PBEsol on HSE06 bands with spin–orbit coupling run on BaAlGeH (P3m1), +0.8% axial strain in the [0001] direction finished: electron mobility (directional average, 300 K) = 124.5 cm² V⁻¹ s⁻¹, electron mobility along the stress direction at 300 K = 44.23 cm² V⁻¹ s⁻¹, average electron mobility perpendicular to the stress at 300 K = 164.6 cm² V⁻¹ s⁻¹, 300 K hole mobility μ_p, avg. over crystal directions = 162.0 cm² V⁻¹ s⁻¹, 300 K mobility of holes in the loading direction = 80.80 cm² V⁻¹ s⁻¹, average μ_h normal to the stress axis at 300 K = 202.6 cm² V⁻¹ s⁻¹
PBEsol on HSE06 bands with spin–orbit coupling run on Mg2Si (Fm-3m) finished: electron mobility (directional average, 300 K) = 526.2 cm² V⁻¹ s⁻¹, electron mobility along the stress direction at 300 K = 526.2 cm² V⁻¹ s⁻¹, average electron mobility perpendicular to the stress at 300 K = 526.2 cm² V⁻¹ s⁻¹, 300 K hole mobility μ_p, avg. over crystal directions = 157.2 cm² V⁻¹ s⁻¹, 300 K mobility of holes in the loading direction = 157.2 cm² V⁻¹ s⁻¹, average μ_h normal to the stress axis at 300 K = 157.2 cm² V⁻¹ s⁻¹; vs expt.: electron mobility = 400 cm²/(V s) (298 K), hole mobility = 65 cm²/(V s) (300 K, Hall mobility)
PBEsol on HSE06 bands with spin–orbit coupling run on NaInSe2 (R-3m), (0001) biaxial strain, ε = -3.6% finished: electron mobility (directional average, 300 K) = 96.24 cm² V⁻¹ s⁻¹, mean electron mobility in the plane of strain at 300 K = 103.3 cm² V⁻¹ s⁻¹, out-of-plane electron mobility at 300 K under in-plane strain = 82.11 cm² V⁻¹ s⁻¹, 300 K hole mobility μ_p, avg. over crystal directions = 20.41 cm² V⁻¹ s⁻¹, in-plane averaged hole mobility μ_h (strained plane, T = 300 K) = 28.63 cm² V⁻¹ s⁻¹, mobility of holes along the normal to the strained plane at T = 300 K = 3.962 cm² V⁻¹ s⁻¹
PBEsol on HSE06 bands with spin–orbit coupling run on GaBP2 (P-4m2) (remark: doubtful) finished: electron mobility (directional average, 300 K) = 1174 cm² V⁻¹ s⁻¹, in-plane (basal) electron mobility at 300 K = 879.2 cm² V⁻¹ s⁻¹, mean electron mobility in the plane of strain at 300 K = 879.2 cm² V⁻¹ s⁻¹, c-axis μ_p at 300 K = 725.9 cm² V⁻¹ s⁻¹, mobility of holes along the normal to the strained plane at T = 300 K = 725.9 cm² V⁻¹ s⁻¹
PBEsol on HSE06 bands with spin–orbit coupling run on 3C-silicon carbide (F-43m), +2% axial strain in the [110] direction finished: electron mobility (directional average, 300 K) = 2517 cm² V⁻¹ s⁻¹, electron mobility along the stress direction at 300 K = 3633 cm² V⁻¹ s⁻¹, average electron mobility perpendicular to the stress at 300 K = 1959 cm² V⁻¹ s⁻¹, 300 K hole mobility μ_p, avg. over crystal directions = 263.0 cm² V⁻¹ s⁻¹, 300 K mobility of holes in the loading direction = 185.3 cm² V⁻¹ s⁻¹, average μ_h normal to the stress axis at 300 K = 301.8 cm² V⁻¹ s⁻¹; vs expt.: unstrained SiC (3C, F-43m): hole mobility = 40 cm²/(V s) (298 K); unstrained SiC (zincblende, F-43m): electron mobility = 950 cm²/(V s) (298 K)
PBEsol on HSE06 bands with spin–orbit coupling run on wurtzite aluminum nitride (P63mc), (0001) biaxial strain, ε = +1.5% finished: electron mobility (directional average, 300 K) = 735.4 cm² V⁻¹ s⁻¹, mean electron mobility in the plane of strain at 300 K = 876.4 cm² V⁻¹ s⁻¹, out-of-plane electron mobility at 300 K under in-plane strain = 453.4 cm² V⁻¹ s⁻¹, 300 K hole mobility μ_p, avg. over crystal directions = 80.50 cm² V⁻¹ s⁻¹, in-plane averaged hole mobility μ_h (strained plane, T = 300 K) = 37.17 cm² V⁻¹ s⁻¹, mobility of holes along the normal to the strained plane at T = 300 K = 167.2 cm² V⁻¹ s⁻¹; vs expt.: unstrained AlN (P63mc): electron mobility = 426 cm²/(V s), hole mobility = 14 cm²/(V s) (298 K)
PBEsol on HSE06 bands with spin–orbit coupling run on B3 zinc oxide, +1% axial strain in the [001] direction finished: electron mobility (directional average, 300 K) = 313.6 cm² V⁻¹ s⁻¹, electron mobility along the stress direction at 300 K = 312.6 cm² V⁻¹ s⁻¹, average electron mobility perpendicular to the stress at 300 K = 314.1 cm² V⁻¹ s⁻¹; vs expt.: unstrained ZnO (adamantine, P63mc): electron mobility = 200 cm²/(V s) (300 K, Hall mobility)
PBEsol on HSE06 bands with spin–orbit coupling run on AlB2N2P (P3m1) finished: electron mobility (directional average, 300 K) = 161.4 cm² V⁻¹ s⁻¹, in-plane (basal) electron mobility at 300 K = 136.0 cm² V⁻¹ s⁻¹, c-axis electron mobility at 300 K = 212.2 cm² V⁻¹ s⁻¹, mean electron mobility in the plane of strain at 300 K = 136.0 cm² V⁻¹ s⁻¹, out-of-plane electron mobility at 300 K under in-plane strain = 212.2 cm² V⁻¹ s⁻¹, 300 K hole mobility μ_p, avg. over crystal directions = 82.35 cm² V⁻¹ s⁻¹